Computed values

Crystal  Space group  Case  lab value  Method  Remark  Result
AuTa$_2$(110) surface  No. 136  terminated by TaAu (out of TaAu$_2$), with Ta$_2$Au$_2$ beneath  -  r²SCAN  -  workfunction 4.54 eV
film of FeNi$_3$ (111) on TaNi$_3$ (100), lattice match 2  -  -  -  r²SCAN+rVV10  -  ideal work of separation (W$_{sep}$) 5.06 J m⁻²; shortest distance across the interface 2.48 Å; work function difference (FeNi$_3$ minus TaNi$_3$) 0.0601 eV
Sr$_5$Ge$_2$N$_6$  No. 15  interstitial germanium, host decomposition products as atomic reservoirs  -  r²SCAN with HSE06 band edges  further charges may be stable  ΔE$_f$(q = +3) with the Fermi energy at the VBM 0.04 eV; ΔE$_f$(q = +1) with the Fermi energy at the VBM 2.63 eV; ΔE$_f$(q = 0) with the Fermi energy at the VBM 4.30 eV; ΔE$_f$(q = -1) with the Fermi energy at the VBM 6.24 eV
YScSi  P4/nmm  -  -  r²SCAN  -  mass density 3.921 g cm⁻³; average distance from each atom to its closest neighbor 2.943 Å; lattice parameter a 4.200 Å; c-axis lattice parameter 7.776 Å; average distance from the Si site to its 9 nearest neighbors 2.985 Å
CrCa$_2$SbO$_6$  No. 12  -  CrCa2SbO6 (P21/c): ordered moment 2.564 μB (for Cr, 2 K, neutron powder diffraction)  OFR2  -  maximum atom-resolved spin moment 2.757 μB
AlGaZnTe$_2$Se$_2$  No. 1  -  -  r²SCAN and r²SCAN+rVV10  -  n for E ∥ (θ = 83° from z, φ = 178° from x) 2.657; n for E ∥ (θ = 61° from z, φ = 84° from x) 2.677; n for E ∥ (θ = 30° from z, φ = −80° from x) 2.746
scheelite WSrO$_4$  -  lithium incorporated on the strontium sublattice, in the growth regime where the defect forms most readily  -  r²SCAN with HSE06 band edges  -  ΔE$_f$(q = +1) with the Fermi energy at the VBM 1.93 eV; ΔE$_f$(q = 0) with the Fermi energy at the VBM 2.66 eV; ΔE$_f$(q = -1) with the Fermi energy at the VBM 3.79 eV
Nb$_2$TiUO$_{10}$  No. 70  mobile holes (h⁺)  -  r²SCAN + SOC  The holes are so heavy that they may hop rather than move in bands, which the calculation assumes  thermoelectric power at 900 K and a carrier density of 1e+18 cm⁻³ 869 μV/K; thermoelectric power at 900 K and a carrier density of 1e+19 cm⁻³ 671 μV/K; thermoelectric power at 900 K and a carrier density of 1e+20 cm⁻³ 473 μV/K; thermoelectric power at 900 K and a carrier density of 1e+21 cm⁻³ 277 μV/K
BiO$_2$  No. 141  -  -  r²SCAN  has imaginary modes; without LO-TO splitting  maximum zone-center phonon frequency (no LO-TO splitting) 487 cm-1
Al$_7$P$_3$As$_3$Sb  No. 160  -  -  PBEsol  -  heat of formation -0.42 eV per atom
MnRbP$_2$S$_7$  No. 5  -  -  r²SCAN+rVV10  -  heat of formation -0.68 eV per atom
CaAl2Si6O16  P1  -  -  r²SCAN  signs depend on the cell's orientation  e11 coefficient -0.14 C/m2; e12 coefficient -0.19 C/m2; e13 coefficient -0.01 C/m2; e14 coefficient -0.01 C/m2; e15 coefficient -0.01 C/m2; e16 coefficient -0.18 C/m2
ZnPtRuZr  No. 216  -  -  r²SCAN  -  Zr-4d N(E$_F$) per eV per Zr atom 0.11; Ru-4d N(E$_F$) per eV per Ru atom 0.14; Pt-5d N(E$_F$) per eV per Pt atom 0.058; Zn-3d N(E$_F$) per eV per Zn atom 0.002
AlSb  P63/mmc  -  AlSb (phase not stated): band gap 1.6 eV (indirect, conduction minimum near X)  HSE06  -  theoretical E$_{gap}$ 0.00 eV
In$_5$RhLa$_3$  No. 189  neutral lanthanum-site vacancy, in the lanthanum-rich limit  -  r²SCAN  -  defect formation energy without geometry optimisation 3.74 eV; change in total magnetic moment 0.0 μB
B$_6$O$_3$N$_4$(100) surface  No. 43  -  -  r²SCAN  -  γ$_{surf}$ 3.07 J m⁻²
Al$_3$Rh$_4$Ni  No. 123  -  -  r²SCAN + SOC  -  magneto-crystalline anisotropy energy density K$_{MCA}$ 0.21 MJ/m³; magnetic anisotropy energy (MAE) 0.14 meV per magnetic atom; magnetocrystalline anisotropy field μ₀H_A 2.6 T; magnetic hardness parameter 2.48; theoretical (BH)_max 9 kJ/m³; spin-only magnetisation 0.21 T
URbCs$_2$Se$_4$  No. 10  -  -  r²SCAN+rVV10 shifted to the HSE06 gap  -  theoretical E$_{onset}$ − E$_g$ 0.24 eV; lowest photon energy with direct absorption coefficient α$_{dir}$ ≥ 10 μm⁻¹ 2.50 eV; direct-transition absorption coefficient α(589 nm) 1.4 per μm; photovoltaic efficiency limit of a 0.5 μm film from direct optical transitions 19.9 %
AgInW2O8  P2/c  at 300 K  -  r²SCAN  -  force from third-order IFCs as % of that from second-order IFCs at classical thermal displacements 14; 4ph percentage of the scattering rate of heat-carrying modes 10; off-diagonal contribution to lattice thermal conductivity in percent 16
HgBa$_2$Br$_6$  No. 14  -  -  r²SCAN+rVV10  -  E$_{hull}$ 14 meV atom⁻¹; atomization energy per atom 3.44 eV per atom; mass density 5.35 g cm⁻³; formation enthalpy with spin-orbit coupling -1.866 eV per atom
Sr2Hf3O8  C2/m  (100) surface, ending in Sr over 4 O, from the bulk band edges  -  HSE06  -  surface electron affinity χ -1.60 eV
SiSe2  P-3m1  -1% uniaxial strain along [11-20]  unstrained SiSe2 (phase not stated): band gap 2.4 eV  HSE06+D3  -  theoretical E$_{gap}$ 1.02 eV
Li$_2$MoO$_6$Te  No. 14  for T = 300 K  -  r²SCAN  -  phonon frequency at 50% of cumulative κ$_{lat}$ (grain size 100 nm) 52 cm-1; phonon frequency at 90% of cumulative κ$_{lat}$ (grain size 100 nm) 170 cm-1
Zn$_2$TeS  No. 8  -  -  HSE06  -  theoretical minimum vertical gap between the valence and conduction bands 2.11 eV